Computed values

LiBSiO4 [I-4], at a pressure of 15 GPa by PBEsol → min. optical phonon freq. at Γ (imag. as negative) 283.2 1/cm, average κL at 300 K 36.71 W m-1 K-1, κ_lat ⊥ c at 300 K 36.12 W m-1 K-1, lattice thermal conductivity in the c direction at 300 K 37.87 W m-1 K-1, direction-averaged lattice contribution to the thermal conductivity at 300 K with every element isotopically pure 37.34 W m-1 K-1
marcasite-type RuAs2 [Pnnm], at 2 GPa by PBEsol → min. optical phonon freq. at Γ (imag. as negative) 129.8 1/cm, average κL at 300 K 38.36 W m-1 K-1, direction-averaged lattice contribution to the thermal conductivity at 300 K with every element isotopically pure 40.93 W m-1 K-1; vs experimental value: RuAs2 (Pnnm) at ambient pressure: thermal conductivity = 16 W/(m K) (polycrystal, 295 K, laser flash)
diyttrium carbide [R-3m], +3% [0001] uniaxial strain by PET-OMat-S (machine-learned potential) → min. optical phonon freq. at Γ (imag. as negative) 130.9 1/cm
TaSi3C4 [P3m1] by GFN1-xTB (tight binding) → min. optical phonon freq. at Γ (imag. as negative) 79.55 1/cm
zinc-blende CdTe [F-43m], +3% biaxial strain in the (001) plane, other dimensions held by PBEsol → min. optical phonon freq. at Γ (imag. as negative) 126.0 1/cm
MgGeN2 [R-3m] by PBEsol → min. optical phonon freq. at Γ (imag. as negative) 213.6 1/cm, average high-frequency dielectric constant 6.297, polarization-averaged long-wavelength refractive index 2.509, refractive index difference ne − no -0.198
GaLi [Fd-3m], under biaxial strain of -1% in the (001) plane by MACE-MPA-0 (machine-learned potential) → min. optical phonon freq. at Γ (imag. as negative) 151.3 1/cm
nickel disilicide [Fm-3m], at a pressure of 4 GPa by LDA → min. optical phonon freq. at Γ (imag. as negative) 328.4 1/cm
SnPdAuIn [P3m1] by r²SCAN → min. optical phonon freq. at Γ (imag. as negative) 77.75 1/cm
B1 hafnium carbide, [001], [110] shear strain component = +1.5% by PET-MAD-S 1.6 (machine-learned potential) → min. optical phonon freq. at Γ (imag. as negative) 408.9 1/cm
trigonal Te [P3121], -0.75% uniaxial strain along [11-20] by PBEsol → min. optical phonon freq. at Γ (imag. as negative) 79.30 1/cm
GaAl2P2As [I-4m2] by GFN1-xTB (tight binding) → min. optical phonon freq. at Γ (imag. as negative) 78.40 1/cm